At the r2SCAN meta-GGA level, Mg5Ga (Amm2) shows an energy above hull of 53 meV/atom, a cohesive energy of 1.93 eV/atom, a states at Fermi level of 0.37 per eV per atom, an unenhanced Sommerfeld coefficient of 5.22 mJ/(mol K²) and a density of 2.50 g/cm³.

At the r2SCAN meta-GGA level, Ir5B4 (P63/mmc) shows a vibrational entropy (50 K) of 21.6 J/(mol K), a vibrational entropy (100 K) of 72.9 J/(mol K), a vibrational entropy (200 K) of 162.9 J/(mol K), a vibrational entropy (298 K) of 232.2 J/(mol K), a vibrational entropy (600 K) of 373.5 J/(mol K) and a vibrational entropy (1000 K) of 484.2 J/(mol K).

According to r2SCAN meta-GGA, Y5Ru2Sn (I4/mcm) has an energy above hull of 22 meV/atom, a cohesive energy of 5.05 eV/atom, a states at Fermi level of 0.77 per eV per atom, an unenhanced Sommerfeld coefficient of 14.48 mJ/(mol K²), a density of 6.27 g/cm³ and a formation energy with spin-orbit coupling of -0.489 eV/atom.

At the first-order quasi-harmonic phonons in HSE06 (with r²SCAN's k-mesh correction) level, zircon-type YAsO$_4$ (I4$_1$/amd) shows a mean linear thermal expansion at 300 K by HSE06 of 4.3 10⁻⁶/K, a mean linear thermal expansion from 300 to 1000 K by HSE06 of 5.4 10⁻⁶/K, a mean Grüneisen parameter at 300 K by HSE06 of 0.72, a thermal pressure coefficient at 300 K by HSE06 of 1.66 MPa/K, a Reuss bulk modulus at 300 K by HSE06 of 126.5 GPa and a heat capacity at constant pressure at 300 K by HSE06 of 109.8 J/(mol K). In the lab, it shows a bulk modulus of 142 GPa (zircon, powder, 300 K, high-pressure XRD) and a heat capacity of 120.75 J/(mol K) (single crystal, 298.15 K).

At the r2SCAN meta-GGA level, intermetallic Sr$_2$Mg$_{17}$ (P6$_3$/mmc) shows a vibrational entropy (50 K) of 53 J/(mol K), a vibrational entropy (100 K) of 200 J/(mol K), a vibrational entropy (200 K) of 452 J/(mol K), a vibrational entropy (298 K) of 625 J/(mol K), a vibrational entropy (600 K) of 946 J/(mol K) and a vibrational entropy (1000 K) of 1186 J/(mol K).

According to r2SCAN meta-GGA, Gd$_6$C$_2$O$_3$N (C2/m) has an energy above hull of 0.0 meV/atom, a cohesive energy of 6.45 eV/atom, a states at Fermi level of 0.11 per eV per atom, an unenhanced Sommerfeld coefficient of 3.2 mJ/(mol K²) and a density of 9.12 g/cm³.

At the r2SCAN meta-GGA level, ZnSmPO (R$\bar{3}$m) shows a vibrational entropy (50 K) of 9.2 J/(mol K), a vibrational entropy (100 K) of 32.8 J/(mol K), a vibrational entropy (200 K) of 76.4 J/(mol K), a vibrational entropy (298 K) of 109.6 J/(mol K), a vibrational entropy (600 K) of 174.4 J/(mol K) and a vibrational entropy (1000 K) of 224.4 J/(mol K).

At the r2SCAN meta-GGA level, the barium iridium germanide BaIr$_4$Ge$_6$ (I$\bar{4}$2m) shows an energy above hull of 61 meV/atom, a cohesive energy of 5.30 eV/atom, a states at Fermi level of 0.19 per eV per atom, an unenhanced Sommerfeld coefficient of 5.0 mJ/(mol K²), a density of 10.89 g/cm³ and a formation energy with spin-orbit coupling of -0.393 eV/atom.

At the r2SCAN meta-GGA level, intermetallic Ru$_2$MnSn (P4/mmm) shows an energy above hull of 52 meV/atom, a cohesive energy of 4.94 eV/atom, a states at Fermi level of 0.46 per eV per atom, an unenhanced Sommerfeld coefficient of 4.32 mJ/(mol K²), a density of 10.41 g/cm³ and a formation energy with spin-orbit coupling of -0.165 eV/atom.

According to PBEsol+DMFT, the (10$\bar{1}$0) surface of intermetallic PdNi$_5$ (P$\bar{6}$2m) (film 3.8 angstroms in thickness) has an electronic heat capacity coefficient γ of 168.18 mJ/(mol K²).

According to r2SCAN meta-GGA, Cu$_5$Se$_2$S$_2$ (Cm) has an energy above hull of 85 meV/atom, a cohesive energy of 3.54 eV/atom, a states at Fermi level of 0.67 per eV per atom, an unenhanced Sommerfeld coefficient of 14.13 mJ/(mol K²) and a density of 5.90 g/cm³.

According to r²SCAN+rVV10, a-Si$_{18.2}$B$_{9.5}$Al$_{8.7}$O$_{63.6}$ (remark: a learned potential made the glass) has a vibrational entropy at 300 K of 1.66 k_B per atom and a zero-point energy of 108 meV/atom.

At the r2SCAN meta-GGA level, the zirconium rhodium arsenide ZrRhAs (Pnma) shows an energy above hull of 0.0 meV/atom, a cohesive energy of 5.83 eV/atom, a states at Fermi level of 0.07 per eV per atom, an unenhanced Sommerfeld coefficient of 0.51 mJ/(mol K²) and a density of 9.02 g/cm³.

At the PBEsol+DMFT level, V2PtS2Se4 (P3m1) shows an electronic heat capacity coefficient γ of 56.664 mJ/(mol K²).

According to DFT (PBEsol), antifluorite Na$_2$S has a lowest optical phonon at the zone centre (negative if imaginary) of 188.9 cm⁻¹, a mean linear thermal expansion coefficient at 300 K of 25.66 10⁻⁶/K, a mean Grüneisen parameter at 300 K of 1.343, a heat capacity at constant pressure at 300 K of 72.69 J/(mol K) and an entropy at 298.15 K of 95.79 J/(mol K). As measured, Na2S (Fm-3m) has a heat capacity of 79.45 J/(mol K) (298 K) and a standard entropy of 97.1 J/(mol K) (298 K).

According to PBEsol, harmonic, at constant volume, layered lithium cobalt oxide (LiCoO2) has a harmonic heat capacity at 298 K by PBEsol of 72.0 J/(mol K). In the lab, it shows a heat capacity of 71.56 J/(mol K) (298.15 K, adiabatic calorimetry).

According to a learned potential, harmonic, at constant volume, without any electrons' part, on a structure that the potential relaxed and DFT didn't, the barium niobium vanadium oxide Ba$_3$Nb$_{32}$VO$_{56}$ (Pm) (element: V) has a harmonic heat capacity at 298 K by a learned potential of 1748 J/(mol K).

At the PBEsol+DMFT level, intermetallic Co$_2$Ag$_3$Cu$_3$ (Amm2) shows an electronic heat capacity coefficient γ of 111.76 mJ/(mol K²).

At the PBEsol+DMFT level, intermetallic Ti$_2$Co$_3$Al (P4/mmm) shows an electronic heat capacity coefficient γ of 28.704 mJ/(mol K²).

At the r2SCAN meta-GGA level, the lanthanum titanium oxide La$_3$Ti$_2$O$_7$ (I4/mmm) shows an energy above hull of 73 meV/atom, a cohesive energy of 6.82 eV/atom, a states at Fermi level of 0.32 per eV per atom, an unenhanced Sommerfeld coefficient of 9.1 mJ/(mol K²) and a density of 6.56 g/cm³.

At the r²SCAN+U level, FeP2O7 (P21/m) shows an isochoric heat capacity (50 K) of 30 J/(mol K), an isochoric heat capacity (100 K) of 75 J/(mol K), an isochoric heat capacity (200 K) of 134 J/(mol K), an isochoric heat capacity (298 K) of 168 J/(mol K), an isochoric heat capacity (600 K) of 217 J/(mol K) and an isochoric heat capacity (1000 K) of 236 J/(mol K).

At the r2SCAN meta-GGA level, amorphous NiTaP alloy (atomic ratio Ni:Ta:P = 54:40:6) (remark: a learned potential made the glass; some cells are partly ordered) shows a vibrational entropy at 300 K of 4.08 k_B per atom and a zero-point energy of 32.0 meV/atom.

At the r2SCAN meta-GGA level, the thorium phosphide ThP$_2$ (Pnma) shows an energy above hull of 29 meV/atom, a cohesive energy of 5.48 eV/atom, a states at Fermi level of 0.11 per eV per atom, an unenhanced Sommerfeld coefficient of 0.75 mJ/(mol K²), a density of 7.39 g/cm³ and a formation energy with spin-orbit coupling of -1.239 eV/atom.

According to r2SCAN meta-GGA, intermetallic RuZn$_2$ (I4$_1$/amd) has an energy above hull of 62 meV/atom, a cohesive energy of 3.17 eV/atom, a states at Fermi level of 0.36 per eV per atom, an unenhanced Sommerfeld coefficient of 2.52 mJ/(mol K²) and a density of 9.39 g/cm³.

At the r2SCAN meta-GGA level, SrAuGa (P-6m2) shows an energy above hull of 11 meV/atom, a cohesive energy of 3.40 eV/atom, a states at Fermi level of 0.53 per eV per atom, an unenhanced Sommerfeld coefficient of 3.72 mJ/(mol K²), a density of 7.82 g/cm³ and a formation energy with spin-orbit coupling of -0.729 eV/atom.

At the r²SCAN+rVV10 level, SrZnCl4 (I41/a) shows an isochoric heat capacity (50 K) of 54.0 J/(mol K), an isochoric heat capacity (100 K) of 100.2 J/(mol K), an isochoric heat capacity (200 K) of 132.6 J/(mol K), an isochoric heat capacity (298 K) of 141.6 J/(mol K), an isochoric heat capacity (600 K) of 147.6 J/(mol K) and an isochoric heat capacity (1000 K) of 148.8 J/(mol K).

At the PBEsol+DMFT level, VCo3Ni3 (P63/m) shows an electronic heat capacity coefficient γ of 100.38 mJ/(mol K²).

At the DFT (PBEsol) level, Lu2SbTe (P4/mmm) shows an entropy at 298.15 K of 176.84 J/(mol K).

According to r2SCAN meta-GGA, Si$_3$C (P$\bar{4}$m2) has an energy above hull of 412 meV/atom, a cohesive energy of 5.14 eV/atom, a states at Fermi level of 0.07 per eV per atom, an unenhanced Sommerfeld coefficient of 0.68 mJ/(mol K²) and a density of 2.72 g/cm³.

At the r2SCAN meta-GGA level, cristobalite-type BPO$_4$ (pressure: 8 GPa) shows a lowest optical phonon at the zone centre (negative if imaginary) of 281.6 cm⁻¹, a mean linear thermal expansion coefficient at 300 K of 5.282 10⁻⁶/K, a mean Grüneisen parameter at 300 K of 0.617, a heat capacity at constant pressure at 300 K of 74.82 J/(mol K) and an entropy at 298.15 K of 56.010 J/(mol K). Experimentally, BPO4 (I-4) at ambient pressure has a linear thermal expansion coefficient of 9.4 10⁻⁶/K (powder, 298 to 1173 K, high-temperature X-ray diffraction).

At the r2SCAN meta-GGA level, La5Ir2Ge (I4/mcm) shows an energy above hull of 27 meV/atom, a cohesive energy of 5.49 eV/atom, a states at Fermi level of 0.84 per eV per atom, an unenhanced Sommerfeld coefficient of 15.76 mJ/(mol K²), a density of 8.66 g/cm³ and a formation energy with spin-orbit coupling of -0.759 eV/atom.

At the r²SCAN+U level, Rb5UO5 (C2/m) shows an energy above hull of 21 meV/atom, a states at Fermi level of 0.12 per eV per atom, an unenhanced Sommerfeld coefficient of 3.1 mJ/(mol K²), a density of 4.01 g/cm³ and a states at Fermi level with spin-orbit coupling of 0.12 per eV per atom.